PET-OMat-S (machine-learned potential) run on PtRb₂C₂ (P3̄m1), +3% isotropic strain within the (0001) plane finished: atomic volume = 28.8 Å³ per atom; vs experiment: unstrained PtRb2C2 (P-3m1): volume 26.08 Å³/atom (diffraction)